First-principles data

At the r²SCAN level, AlCuNi [P3m1] shows a resistivity times mean free path, ρλ (mean over directions) of 8.599 10⁻¹⁶ Ω m², a resistivity times mean free path, ρλ (in the basal plane) of 8.877 10⁻¹⁶ Ω m², a resistivity times mean free path, ρλ (along c) of 8.092 10⁻¹⁶ Ω m², a Poisson's ratio (Hill average) of 0.326, a longitudinal speed of sound in a polycrystal of 5.832 km/s and a transverse speed of sound in a polycrystal of 2.962 km/s.

According to PBEsol, AlCu [P6_3/mmc] has a resistivity times mean free path, ρλ (mean over directions) of 9.655 10⁻¹⁶ Ω m², a resistivity times mean free path, ρλ (in the basal plane) of 9.390 10⁻¹⁶ Ω m², a resistivity times mean free path, ρλ (along c) of 10.23 10⁻¹⁶ Ω m², a Poisson's ratio (Hill average) of 0.331, a longitudinal speed of sound in a polycrystal of 5.674 km/s and a transverse speed of sound in a polycrystal of 2.852 km/s.

At the PBEsol level, WTiC [P3m1] shows a resistivity times mean free path, ρλ (mean over directions) of 43.78 10⁻¹⁶ Ω m², a resistivity times mean free path, ρλ (in the basal plane) of 49.35 10⁻¹⁶ Ω m², a resistivity times mean free path, ρλ (along c) of 35.72 10⁻¹⁶ Ω m², a Poisson's ratio (Hill average) of 0.290, a longitudinal speed of sound in a polycrystal of 6.223 km/s and a transverse speed of sound in a polycrystal of 3.386 km/s.

At the r²SCAN level, Sn2CuAu [P-3m1] shows a resistivity times mean free path, ρλ (mean over directions) of 9.947 10⁻¹⁶ Ω m², a resistivity times mean free path, ρλ (in the basal plane) of 9.192 10⁻¹⁶ Ω m², a resistivity times mean free path, ρλ (along c) of 11.90 10⁻¹⁶ Ω m², a Poisson's ratio (Hill average) of 0.340, a longitudinal speed of sound in a polycrystal of 3.636 km/s and a transverse speed of sound in a polycrystal of 1.791 km/s.

At the PBEsol level, W2GeSi [P-6m2] shows a resistivity times mean free path, ρλ (mean over directions) of 19.00 10⁻¹⁶ Ω m², a resistivity times mean free path, ρλ (in the basal plane) of 23.48 10⁻¹⁶ Ω m², a resistivity times mean free path, ρλ (along c) of 13.74 10⁻¹⁶ Ω m², a Poisson's ratio (Hill average) of 0.278, a longitudinal speed of sound in a polycrystal of 5.431 km/s and a transverse speed of sound in a polycrystal of 3.010 km/s.

According to PBEsol, 1T-palladium ditelluride (-4.5% uniaxial strain along [11-20], other dimensions held) (remark: doubtful) has a resistivity times mean free path, ρλ (mean over directions) of 12.35 10⁻¹⁶ Ω m².

At the PBEsol level, molybdenum dihydride (MoH2) [I4/mmm] (on the lattice of TiH2) shows a resistivity times mean free path, ρλ (mean over directions) of 5.614 10⁻¹⁶ Ω m², a resistivity times mean free path, ρλ (in the basal plane) of 5.291 10⁻¹⁶ Ω m², a resistivity times mean free path, ρλ (along c) of 6.395 10⁻¹⁶ Ω m², a Poisson's ratio (Hill average) of 0.323, a longitudinal speed of sound in a polycrystal of 6.648 km/s and a transverse speed of sound in a polycrystal of 3.402 km/s.

According to PBEsol, AlMoNbTi [F-43m] (on the lattice of TiNbMoRu) has a resistivity times mean free path, ρλ (mean over directions) of 69.21 10⁻¹⁶ Ω m², a Poisson's ratio (Hill average) of 0.376, a longitudinal speed of sound in a polycrystal of 6.342 km/s, a transverse speed of sound in a polycrystal of 2.826 km/s and an elastic Debye temperature of 383.0 K.

According to PBEsol, TiWRuAg [P4mm] has a resistivity times mean free path, ρλ (mean over directions) of 15.49 10⁻¹⁶ Ω m², a resistivity times mean free path, ρλ (in the basal plane) of 11.59 10⁻¹⁶ Ω m², a resistivity times mean free path, ρλ (along c) of 47.38 10⁻¹⁶ Ω m², a Poisson's ratio (Hill average) of 0.331, a longitudinal speed of sound in a polycrystal of 4.848 km/s and a transverse speed of sound in a polycrystal of 2.438 km/s.

According to PBEsol, WZrN [P3m1] (on the lattice of ZrWC) has a resistivity times mean free path, ρλ (mean over directions) of 11.59 10⁻¹⁶ Ω m², a resistivity times mean free path, ρλ (in the basal plane) of 12.09 10⁻¹⁶ Ω m², a resistivity times mean free path, ρλ (along c) of 10.70 10⁻¹⁶ Ω m², a Poisson's ratio (Hill average) of 0.282, a longitudinal speed of sound in a polycrystal of 5.570 km/s and a transverse speed of sound in a polycrystal of 3.068 km/s.

At the r²SCAN level, AuRu [P-6m2] shows a resistivity times mean free path, ρλ (mean over directions) of 5.524 10⁻¹⁶ Ω m², a resistivity times mean free path, ρλ (in the basal plane) of 6.239 10⁻¹⁶ Ω m², a resistivity times mean free path, ρλ (along c) of 4.494 10⁻¹⁶ Ω m², a Poisson's ratio (Hill average) of 0.386, a longitudinal speed of sound in a polycrystal of 4.369 km/s and a transverse speed of sound in a polycrystal of 1.885 km/s.

At the PBEsol level, Al3Ag [I4/mmm] shows a resistivity times mean free path, ρλ (mean over directions) of 6.730 10⁻¹⁶ Ω m², a resistivity times mean free path, ρλ (in the basal plane) of 6.481 10⁻¹⁶ Ω m², a resistivity times mean free path, ρλ (along c) of 7.292 10⁻¹⁶ Ω m², a Poisson's ratio (Hill average) of 0.371, a longitudinal speed of sound in a polycrystal of 5.140 km/s and a transverse speed of sound in a polycrystal of 2.325 km/s.

According to PBEsol, GaCuTi2 [I4/mmm] has a resistivity times mean free path, ρλ (mean over directions) of 7.741 10⁻¹⁶ Ω m², a resistivity times mean free path, ρλ (in the basal plane) of 6.581 10⁻¹⁶ Ω m², a resistivity times mean free path, ρλ (along c) of 11.96 10⁻¹⁶ Ω m², a Poisson's ratio (Hill average) of 0.360, a longitudinal speed of sound in a polycrystal of 5.425 km/s and a transverse speed of sound in a polycrystal of 2.540 km/s.

According to PBEsol, Ir2AgTi [P4/mmm] has a resistivity times mean free path, ρλ (mean over directions) of 10.04 10⁻¹⁶ Ω m², a resistivity times mean free path, ρλ (in the basal plane) of 8.973 10⁻¹⁶ Ω m², a resistivity times mean free path, ρλ (along c) of 13.18 10⁻¹⁶ Ω m², a Poisson's ratio (Hill average) of 0.296, a longitudinal speed of sound in a polycrystal of 5.183 km/s and a transverse speed of sound in a polycrystal of 2.788 km/s.

According to PBEsol, AgPt [P4/mmm] has a resistivity times mean free path, ρλ (mean over directions) of 8.191 10⁻¹⁶ Ω m², a resistivity times mean free path, ρλ (in the basal plane) of 6.707 10⁻¹⁶ Ω m², a resistivity times mean free path, ρλ (along c) of 14.69 10⁻¹⁶ Ω m², a Poisson's ratio (Hill average) of 0.381, a longitudinal speed of sound in a polycrystal of 4.018 km/s and a transverse speed of sound in a polycrystal of 1.765 km/s.

According to PBEsol, RuNi [R-3m] (on the lattice of NiCu) has a resistivity times mean free path, ρλ (mean over directions) of 4.341 10⁻¹⁶ Ω m², a resistivity times mean free path, ρλ (in the basal plane) of 4.206 10⁻¹⁶ Ω m² and a resistivity times mean free path, ρλ (along c) of 4.639 10⁻¹⁶ Ω m².

According to PBEsol, GaAgRuTi [I-4m2] (on the lattice of TiRuAgAl) has a resistivity times mean free path, ρλ (mean over directions) of 11.38 10⁻¹⁶ Ω m², a resistivity times mean free path, ρλ (in the basal plane) of 9.798 10⁻¹⁶ Ω m², a resistivity times mean free path, ρλ (along c) of 16.81 10⁻¹⁶ Ω m² and a Poisson's ratio (Hill average) of 0.429.

According to PBEsol, Ag2InAu [P4/mmm] has a resistivity times mean free path, ρλ (mean over directions) of 9.360 10⁻¹⁶ Ω m², a resistivity times mean free path, ρλ (in the basal plane) of 8.929 10⁻¹⁶ Ω m², a resistivity times mean free path, ρλ (along c) of 10.36 10⁻¹⁶ Ω m² and a Poisson's ratio (Hill average) of 0.399.

At the r²SCAN level, vanadium diboride (VB2) [P6/mmm] (on the lattice of TaB2) shows a resistivity times mean free path, ρλ (mean over directions) of 7.779 10⁻¹⁶ Ω m², a resistivity times mean free path, ρλ (in the basal plane) of 8.750 10⁻¹⁶ Ω m², a resistivity times mean free path, ρλ (along c) of 6.367 10⁻¹⁶ Ω m², a Poisson's ratio (Hill average) of 0.120, a longitudinal speed of sound in a polycrystal of 8.799 km/s and a transverse speed of sound in a polycrystal of 5.781 km/s.

According to r²SCAN, TaMoN [P3m1] has a resistivity times mean free path, ρλ (mean over directions) of 6.760 10⁻¹⁶ Ω m², a resistivity times mean free path, ρλ (in the basal plane) of 7.242 10⁻¹⁶ Ω m², a resistivity times mean free path, ρλ (along c) of 5.965 10⁻¹⁶ Ω m², a Poisson's ratio (Hill average) of 0.356, a longitudinal speed of sound in a polycrystal of 5.695 km/s and a transverse speed of sound in a polycrystal of 2.696 km/s.

At the PBEsol level, lutetium monosulfide (LuS) [Fm-3m] (on the lattice of LaS) shows a resistivity times mean free path, ρλ (mean over directions) of 10.82 10⁻¹⁶ Ω m².

According to r²SCAN, TiIr2W [P4/mmm] has a resistivity times mean free path, ρλ (mean over directions) of 7.710 10⁻¹⁶ Ω m², a resistivity times mean free path, ρλ (in the basal plane) of 7.320 10⁻¹⁶ Ω m², a resistivity times mean free path, ρλ (along c) of 8.632 10⁻¹⁶ Ω m², a Poisson's ratio (Hill average) of 0.316, a longitudinal speed of sound in a polycrystal of 5.170 km/s and a transverse speed of sound in a polycrystal of 2.682 km/s.

At the LDA level, L10 ZnPd [P4/mmm] shows a resistivity times mean free path, ρλ (mean over directions) of 10.56 10⁻¹⁶ Ω m², a resistivity times mean free path, ρλ (in the basal plane) of 14.04 10⁻¹⁶ Ω m², a resistivity times mean free path, ρλ (along c) of 7.068 10⁻¹⁶ Ω m², a Poisson's ratio (Hill average) of 0.355, a longitudinal speed of sound in a polycrystal of 5.012 km/s and a transverse speed of sound in a polycrystal of 2.376 km/s.

At the PBEsol level, TiHfCN [P3m1] shows a resistivity times mean free path, ρλ (mean over directions) of 12.19 10⁻¹⁶ Ω m², a resistivity times mean free path, ρλ (in the basal plane) of 18.71 10⁻¹⁶ Ω m², a resistivity times mean free path, ρλ (along c) of 7.177 10⁻¹⁶ Ω m², a Poisson's ratio (Hill average) of 0.251, a longitudinal speed of sound in a polycrystal of 6.904 km/s and a transverse speed of sound in a polycrystal of 3.979 km/s. In the lab, TiHfCN (alloy, Fm-3m) shows a Poisson's ratio of 0.21 (sound velocity).